First-principles data

Calculations on SrPt$_6$B$_4$ (space group P-3m1, No. 164) with r²SCAN yield a cell volume per atom of 15.7 Å3/atom. With HSE06+D3, we obtain for TeO$_3$ (tellurium trioxide) (space group Ama2, No. 40) a cell volume per atom of 16.2 Å3/atom. As measured, TeO3 (R-3c) has a volume of 11.35 Å³/atom (diffraction). Calculations on Mo2O3 (space group R-3c) (+0.5% uniaxial strain along [11-20]) with PET-MAD-S 1.6 (machine-learned potential) yield a cell volume per atom of 10.4 Å3/atom. With GGA-PBEsol, we obtain for BaPb$_2$V$_6$O$_{18}$ (space group C2, No. 5) a cell volume per atom of 14.9 Å3/atom. With r²SCAN, we obtain for VO2 (space group I4/m) a cell volume per atom of 12.0 Å3/atom. As measured, VO2 (P21/c) has a volume of 9.84 Å³/atom (diffraction). Calculations on gamma′-gallium selenide (space group R-3m, No. 166) with HSE06+D3 yield a cell volume per atom of 25.1 Å3/atom. Measurements on GaSe (P63/mmc) find a volume of 24.13 Å³/atom (diffraction). With PET-MAD-S 1.6 (machine-learned potential), we obtain for LiMgPtBi (space group F-43m, No. 216) a cell volume per atom of 18.4 Å3/atom. Calculations on Cu$_{13}$Co$_2$ (space group C2/m, No. 12) with r²SCAN yield a cell volume per atom of 11.5 Å3/atom. Calculations on Tl$_2$Al$_2$SeTe$_3$ (space group P3m1, No. 156) with r²SCAN+rVV10 yield a cell volume per atom of 32.0 Å3/atom. Calculations on BaSrTiO$_4$ (space group I4mm, No. 107) with r²SCAN yield a cell volume per atom of 14.5 Å3/atom. With MACE-MPA-0 (machine-learned potential), we obtain for tetragonal AgScGeO₄ (space group #82) a cell volume per atom of 17.3 Å3/atom. Calculations on SrCaAuSb (space group I-4m2, No. 119) with SOGGA yield a cell volume per atom of 27.1 Å3/atom. Calculations on CdGe$_4$Te$_5$ (space group I4/mmm, No. 139) with GGA-PBEsol yield a cell volume per atom of 25.9 Å3/atom. With r²SCAN, we obtain for Mo$_4$Ir$_5$Ge (space group P2$_1$/c, No. 14) a cell volume per atom of 14.9 Å3/atom. With PET-MAD-S 1.6 (machine-learned potential), we obtain for V$_2$S$_3$ (vanadium(III) sulfide) (space group R-3c, No. 167) (at 2 GPa) a cell volume per atom of 15.3 Å3/atom. Calculations on CdSb$_2$ (space group Pna2$_1$, No. 33) with PET-OMat-S (machine-learned potential) yield a cell volume per atom of 37.5 Å3/atom. With r²SCAN, we obtain for tetragonal Ra₂NdCu₂NbO₈ (space group P4/mmm) a cell volume per atom of 13.9 Å3/atom. With HSE, we obtain for Cu$_2$ZnSiS$_4$ (copper zinc silicon sulfide) (space group Pc, No. 7) (-1.5% biaxial strain in the (001) plane) a cell volume per atom of 18.0 Å3/atom. Measurements on unstrained Cu2ZnSiS4 (Pmn21) find a volume of 18.26 Å³/atom (296 K, diffraction). Calculations on Y6Ir2Ge (space group Immm) with r²SCAN yield a cell volume per atom of 25.6 Å3/atom. Calculations on YCo$_4$ (space group I4/mmm, No. 139) with r²SCAN yield a cell volume per atom of 14.8 Å3/atom. Calculations on La$_2$LuSbO$_7$ (space group Imma, No. 74) with r²SCAN yield a cell volume per atom of 14.4 Å3/atom. Calculations on YMgPdCu (space group F-43m, No. 216) with r²SCAN yield a cell volume per atom of 18.6 Å3/atom. Calculations on MgSiO3 (space group Ibam) with r²SCAN yield a cell volume per atom of 14.0 Å3/atom. In the lab, MgSiO3 (Pbca) shows a volume of 10.41 Å³/atom (diffraction). With HISS, we obtain for Mg$_2$NbPb (space group C2/m, No. 12) a cell volume per atom of 20.1 Å3/atom.